Computed values

formula & symmetry & method & result & experiment \\
\hline
CaNi2As2 & I4/mmm & r2SCAN meta-GGA & energy above the hull (EAH) 0.0 meV/atom; cohesion energy 4.15 eV atom⁻¹; density of states at the Fermi level 0.46 per eV per atom; γ$_{bare}$ 5.45 mJ/(mol K²); density 6.25 g cm⁻³ & Sommerfeld coefficient 9.3 mJ/(mol K²) (from 2 to 10 K, from the heat capacity, on a single crystal) \\
monoclinic Y$_4$FeAu & C2/c, No. 15 & r2SCAN meta-GGA & energy above the hull (EAH) 125 meV/atom; cohesion energy 4.33 eV atom⁻¹; density of states at the Fermi level 0.74 per eV per atom; γ$_{bare}$ 10.44 mJ/(mol K²); density 6.34 g cm⁻³; formation enthalpy with spin-orbit coupling -0.248 eV atom⁻¹ & - \\
orthorhombic V$_5$Mn & Imma, No. 74 & r2SCAN meta-GGA & energy above the hull (EAH) 13 meV/atom; cohesion energy 4.49 eV atom⁻¹; density of states at the Fermi level 1.07 per eV per atom; γ$_{bare}$ 15.12 mJ/(mol K²); density 6.58 g cm⁻³ & - \\
L10 PtZn & P4/mmm, No. 123 & r2SCAN meta-GGA & energy above the hull (EAH) 0.0 meV/atom; cohesion energy 4.21 eV atom⁻¹; density of states at the Fermi level 0.21 per eV per atom; γ$_{bare}$ 0.98 mJ/(mol K²); density 15.29 g cm⁻³; formation enthalpy with spin-orbit coupling -0.599 eV atom⁻¹ & - \\